compound, space group, case, theory, remark, result, measured
FeCoNa2F8, Cmmm, -, r2SCAN+U shifted to the HSE06 gap, -, static index of refraction (electronic only) 1.50; high-frequency dielectric constant 2.24; real part of the complex refractive index at 589 nm 1.52; zero-frequency electronic birefringence Δn(0) 0.139; birefringence value (Δn) at λ = 589 nm 0.157; νd 33, -
BaSr2MgSi2O8, P-3m1, -, r2SCAN meta-GGA, -, magnitude of e²qQ/h at the Sr site 27.6 MHz; highest ν_NQR(Sr) 4.60 MHz; EFG tensor eigenvalue Vzz for Mg -0.185 ×10²¹ V/m²; EFG asymmetry parameter η at the Mg site 0.00; magnitude of e²qQ/h at the Mg site 0.892 MHz; highest ν_NQR(Mg) 0.267 MHz, -
Ag2Rh2TiS6, C2/m, -, r2SCAN shifted to the HSE06 gap, -, static index of refraction (electronic only) 3.51; high-frequency dielectric constant 12.3; real part of the complex refractive index at 589 nm 4.38; zero-frequency electronic birefringence Δn(0) 0.467; birefringence value (Δn) at λ = 589 nm 1.102; direct absorption edge (α = 1 μm⁻¹) 1.68 eV, -
L12 Pt3Cr, -, +1.5% isotropic strain within the (001) plane, DFT-LDA, -, D(E) averaged from about 0.2 eV below to about 0.2 eV above EF 1.172 states/eV per atom; mean magnitude of the group velocity on the Fermi surface 2.914 10⁵ m/s; near-EF spin polarization 59.54 %; largest local spin magnetic moment μ_spin 2.482 Bohr magnetons; strain energy 7.179 meV per atom; mean in-plane normal stress in the tension-positive convention 5.346 GPa, "unstrained Pt3Cr (Pm-3m): ordered moment 2.88 μB (for Cr, polarized neutron diffraction)"
SnMn3Br8, R-3m, -, r2SCAN+U+rVV10, -, NN Mn–Br separation 2.71 Å; NN Sn–Br separation 2.92 Å, -
beta-LaSc3B4O12, R32, -, r2SCAN meta-GGA, without LO-TO splitting, maximum zone-center phonon frequency (no LO-TO splitting) 1294 cm^-1, -
ZnAgPdMg, F-43m, -, r2SCAN meta-GGA, -, Im ε_inter at ħω = 0.5 eV 31; Im ε_inter at ħω = 0.75 eV 7.2; Im ε_inter at ħω = 1 eV 3.3; Im ε_inter at ħω = 1.25 eV 1.9; Im ε_inter at ħω = 1.5 eV 1.1; Im ε_inter at ħω = 2 eV 0.55, -
SrCaBi6, P4/mmm, "neutral Ca vacancy, 32-atom cell", MS1, doubtful, D(E) averaged from about 0.4 eV below to about 0.4 eV above EF 0.512 states/eV per atom, -